Xenon has no positive atomic electron affinity: its atomic anion is unbound. For cesium, the atomic electron affinity is 0.47 eV.